crystal & symmetry & system & method & remark & volume per atom [Å³ per atom] & expt. \\
\hline
SiSe$_2$ & I$\bar{4}$2d & +2.4% biaxial strain in the (001) plane & PET-OMat-S (machine-learned potential) & - & 28.4 & unstrained SiSe2 (Ibam): volume 28.25 Å³/atom (diffraction) \\
niobium sulfide Nb$_3$S$_2$ & I4/mmm & - & r2SCAN meta-GGA & - & 18.1 & - \\
Pr2Br5 & P21/m & - & r2SCAN+rVV10 & - & 31.1 & - \\
Zn$_4$Fe$_4$Rh$_3$VO$_{16}$ & C2/m & - & r2SCAN+U & - & 10.8 & - \\
intermetallic CaCdAgIn & F$\bar{4}$3m & - & PET-OMAD-S (machine-learned potential) & - & 21.7 & - \\
delafossite LaCuO$_2$ & - & - & PET-OMAD-S (machine-learned potential) & - & 18.0 & volume 18.10 Å³/atom (diffraction) \\
Cd$_2$SnGeSb$_4$ & Ama2 & - & r2SCAN meta-GGA & - & 33.6 & - \\
C$_4$H$_4$O$_2$N$_2$ & P$\bar{1}$ & - & r2SCAN+rVV10 & - & 8.9 & volume 9.57 Å³/atom (300 K, diffraction) \\
iron niobium fluoride FeNbF$_6$ & Fm$\bar{3}$m & -0.5% biaxial strain in the (001) plane & PET-OMat-S (machine-learned potential) & - & 17.0 & unstrained FeNbF6 (R-3): volume 14.85 Å³/atom (diffraction) \\
Ba$_2$Te$_2$Se$_3$S & Amm2 & - & DFT (PBEsol) & - & 29.7 & - \\
intermetallic Ti$_2$Ga$_2$Al & P4/m & - & r2SCAN meta-GGA & - & 15.5 & - \\
intermetallic WAl$_2$Cu & P4/mmm & - & EAM (force field) & doubtful: it relaxed to a cell whose proportions differ from the given one's by over 8% & 16.1 & - \\
strontium magnesium oxide Sr$_5$MgO$_6$ & C2/m & +1% biaxial strain in the (100) plane & DFT-LDA & - & 15.4 & - \\
In$_2$AlAs$_2$Sb & I$\bar{4}$m2 & - & mBEEF & - & 28.4 & - \\
cobalt silver telluride CoAgTe$_4$ & P2/m & at 1 GPa & HSE06 hybrid DFT & - & 25.1 & - \\
LiTl2AlCl6 & Fm-3m & - & HSE06 hybrid DFT & - & 23.9 & - \\